Simulation summary

1. antiperovskite Mn3IrN (Pm-3m): r2SCAN volume 12 Å³/atom; vs measured: volume = 11.98 Å³/atom (diffraction)
2. Pd3NbTi4 (P4/mmm): r2SCAN volume 16 Å³/atom
3. ZnBe3Po4 (Pmn2_1): HSE06+D3 volume 25 Å³/atom
4. Ir2CaO5 (P2/m): r2SCAN volume 11 Å³/atom
5. Sn2ZnCdCu4S8 (P-42m): r2SCAN volume 21 Å³/atom
6. Pt2HfTiSe8 (P2/m): r2SCAN+D3(BJ) volume 23 Å³/atom
7. AlGa4Ru6Cr (Immm): r2SCAN volume 13 Å³/atom
8. CsGeSbBr6 (P312): PBEsol volume 40 Å³/atom
9. WN2H (P3m1): rev-vdW-DF2 volume 10 Å³/atom
10. HgMg3S4 (P-43m), P = 2 GPa: r2SCAN volume 23 Å³/atom
11. Mo2YCsO8 (P2/c): r2SCAN volume 16 Å³/atom
12. InAuO2 (R-3m): MACE-MPA-0 (machine-learned potential) volume 16 Å³/atom